DFT results

Calculations on pyrite-type PdN2 [Pa-3] with r²SCAN yield a volume of 10.6 Å^3/atom.

Calculations on tetragonal LaScMgGe2 [I-4m2, tetragonal] with r²SCAN yield a lightness in the CIE L*a*b* color space of 74, an a* of 2, a CIELAB b* (+ yellow, − blue) of 1 and a C*ab of 2.

Calculations on monoclinic Cs2Se2O5 [Cm, monoclinic] with r2SCAN+rVV10 yield a volume of 20.8 Å^3/atom.

Calculations on vanadium replacing gallium in monoclinic ordered In0.125Ga0.875N [Cm, monoclinic] (Wyckoff site 4b, x = 0.25, y = 0.25, z = 0.5) with HSE06 (remark: further charges may be stable) yield a trap level Et − Ev (+2/+1) of 0.89 eV, a trap depth Ec − Et (+2/+1) of 1.80 eV, a trap level Et − Ev (+1/0) of 1.79 eV and a trap depth Ec − Et (+1/0) of 0.90 eV.

Calculations on orthorhombic Mg2CdZnTe4 [Pmm2, orthorhombic] with r²SCAN yield a CBM effective mass of 0.16 m_0.

With r²SCAN, we obtain for tetragonal Au2RhIn [I-4m2, tetragonal] a ρλ along the worst axis of 17.1 ×10⁻¹⁶ Ω m².

With r²SCAN, we obtain for monoclinic Cs2Pd(N3)4 [P2_1/c, monoclinic] an average Cs Bader charge of 0.91 e, an average Pd Bader charge of 0.79 e and an average N Bader charge of -0.22 e.

Calculations on rhombohedral Ga3BP4 [R3m, rhombohedral] (uniaxial strain ∥ [0001]: -1%) with BEEF-vdW yield an energy relative to the unstrained structure of 1.132 meV atom⁻¹ and a uniaxial normal stress (compression negative) of -1.929 GPa.

With r²SCAN, we obtain for orthorhombic LiAgMgCl4 [Imma, orthorhombic] a distance to the convex hull of 14 meV atom⁻¹, a crystal binding energy relative to isolated atoms of 3.31 eV atom⁻¹ and a ρ_calc of 3.02 g/cc.

With r²SCAN, we obtain for Y4PtZn3 [P4/mmm] (remark: metallic, and in good metals electrons carry most of the heat) a B/G ratio of 1.97, a longitudinal speed of sound of 4.24 km/s, a transverse elastic wave velocity vt of 2.33 km/s, an average sound velocity of 2.60 km/s, a Debye temperature of 275 K and a κ_min of 0.63 W/m·K.

Calculations on SrZrP2 [R-3m] with r²SCAN yield a wavelength of the dip in R(λ) of 440 nm and a reflectivity at the bottom of the spectral dip of 24 %.

With DD-RSH-CAM, we obtain for Mg on Al's site in AlN [F-43m] (remark: further charges may be stable) a trap level Et − Ev (0/-1) of 1.58 eV and a trap depth Ec − Et (0/-1) of 3.98 eV. As measured, AlN (P63mc) has a defect level above the valence band of 630 meV (for Mg, acceptor activation energy) and a defect level above the valence band of 530 meV, or 0.53 eV (for Mg, acceptor, approximate).

With r²SCAN, we obtain for Mg6PdAu5 [Immm] an ε1 at 633 nm of -26 and an imaginary dielectric function ε2(633 nm) of 15.

Calculations on the AlAsSb (Sb fraction 0.3125)–InAlP (In fraction 0.8125) heterointerface, coherently strained to (001)-oriented InP with HSE06 with spin–orbit coupling yield a CBO (In0.8125Al0.1875P relative to AlAs0.6875Sb0.3125) of -0.258 eV, a VBO (AlAs0.6875Sb0.3125 relative to In0.8125Al0.1875P) of 0.411 eV, a calculated band gap of AlAs0.6875Sb0.3125 of 1.523 eV and a calculated band gap of In0.8125Al0.1875P of 1.676 eV.

With r²SCAN, we obtain for rhombohedral Mg2AlCr3S8 [R-3m, rhombohedral] an rms vibrational amplitude of magnesium along a single axis at T = 0 K of 0.056 angstrom, an rms vibrational amplitude of aluminum along a single axis at T = 0 K of 0.052 angstrom, an rms vibrational amplitude of chromium along a single axis at T = 0 K of 0.041 angstrom and an rms vibrational amplitude of sulfur along a single axis at T = 0 K of 0.049 angstrom.

Calculations on neodymium replacing tungsten in orthorhombic WO3 [Pbcn, orthorhombic] with r2SCAN with HSE06 band edges (remark: further charges may be stable; 4f levels left out) yield a trap level Et − Ev (-1/-3) of 1.45 eV and a trap depth Ec − Et (-1/-3) of 1.43 eV.

Calculations on monoclinic Co3RuPd2 [P2_1/m, monoclinic] with r²SCAN yield a ρ_calc of 10.54 g/cc, an E_hull (compound itself excluded from the hull) of 138 meV atom⁻¹, a crystal binding energy relative to isolated atoms of 4.65 eV atom⁻¹ and a DOS(EF) of 0.82 per eV per atom.

With r²SCAN, we obtain for CuGeAs2 [I-42d] a Cu 3d contribution to N(EF) in states per eV per Cu atom of 0.39, a Ge 4s contribution to N(EF) in states per eV per Ge atom of 0.023, a Ge 4p contribution to N(EF) in states per eV per Ge atom of 0.15, an As 4s contribution to N(EF) in states per eV per As atom of 0.025 and an As 4p contribution to N(EF) in states per eV per As atom of 0.68.

With HSE06, we obtain for tetragonal TaZn2Al [P4/mmm, tetragonal] a c33 of 240.8 GPa, a c44 of 102.9 GPa, a νH of 0.224, a longitudinal wave speed cL in a polycrystal of 5.308 km/s, a vt (polycrystal) of 3.167 km/s and a Debye temperature (elastic) of 421.8 K.

With r2SCAN+U, we obtain for elpasolite Cs2KCrF6 an avg. Bader vol. (Cs) of 33.3 Å³, an avg. Bader vol. (K) of 17.9 Å³, an avg. Bader vol. (Cr) of 7.5 Å³ and an avg. Bader vol. (F) of 15.0 Å³.

Calculations on K2Pb2S3 [I213] with r2SCAN+rVV10 yield a barycentre of the filled part of the S 3p band referenced to the valence band edge Ev of -1.22 eV.

Calculations on tetragonal CuMg30NiO32 [P4/mmm, tetragonal] with r2SCAN+U yield a local magnetic moment on Cu of 0.69 μ_B and a local magnetic moment on Ni of 1.66 μ_B.

With r²SCAN, we obtain for monoclinic La2MgCo [C2/m, monoclinic] an average La Bader charge of 0.74 e, an average Mg Bader charge of 0.04 e and an average Co Bader charge of -1.52 e.

With r²SCAN, we obtain for orthorhombic Y3Co2Ge3 [Cmcm, orthorhombic] an Y 4d orbital occupancy per atom of 2.1, an yttrium 4d band centre (filled states only, Fermi level at zero) of -2.33 eV, a Co 3d orbital occupancy per atom of 7.9, a cobalt 3d band centre (filled states only, Fermi level at zero) of -1.93 eV, a Ge 4s orbital occupancy per atom of 1.4 and a germanium 4s band centre (filled states only, Fermi level at zero) of -8.87 eV.

With r2SCAN with spin–orbit coupling, we obtain for orthorhombic Ba2TaAs3 [Cmce, orthorhombic] a bandgap (r2SCAN, SOC included) of 0.42 eV.

With HSE06, we obtain for rhombohedral Mg2Zn3Al [R-3m, rhombohedral] an incompressibility of 62 GPa.

With r2SCAN, from the optical spectrum, we obtain for 1T-TaS2 a conduction-electron plasma energy of 4.82 eV. Experimentally, TaS2 (P63/mmc) has a plasma energy of 2.98 eV (roughly, in the basal plane, from the integrated optical conductivity, on a single crystal).

Calculations on tetragonal SrAu2Si2 [I4/mmm, tetragonal] with r²SCAN yield a density of states at the Fermi level with spin-orbit coupling of 0.30 per eV per atom.

Calculations on triclinic C14H11ClN2OS [P-1, triclinic] with r2SCAN+rVV10 yield a C 2p orbital occupancy per atom of 2.7, a barycentre of the filled part of the C 2p band referenced to the valence band edge Ev of -4.99 eV, a H 1s orbital occupancy per atom of 0.7, a barycentre of the filled part of the H 1s band referenced to the valence band edge Ev of -6.19 eV, an O 2p orbital occupancy per atom of 4.6 and a barycentre of the filled part of the O 2p band referenced to the valence band edge Ev of -3.84 eV.

Calculations on NiInTe2 [I-42d] with r2SCAN+rVV10 yield a size of the spin moment per nickel atom with spin-orbit interaction included of 0.58 μ_B and a spin contribution to the total magnetic moment with SOC of 0.79 μB per formula unit.

Calculations on MgZn3Se4 [Pmm2] with mBJ yield a CBM effective mass of 0.21 m_0.

Calculations on hexagonal CaPd2Cu3 [P6/mmm, hexagonal] with r²SCAN yield a Ca 3d contribution to N(EF) in states per eV per Ca atom of 0.19, a Pd 4d contribution to N(EF) in states per eV per Pd atom of 0.17 and a Cu 3d contribution to N(EF) in states per eV per Cu atom of 0.093.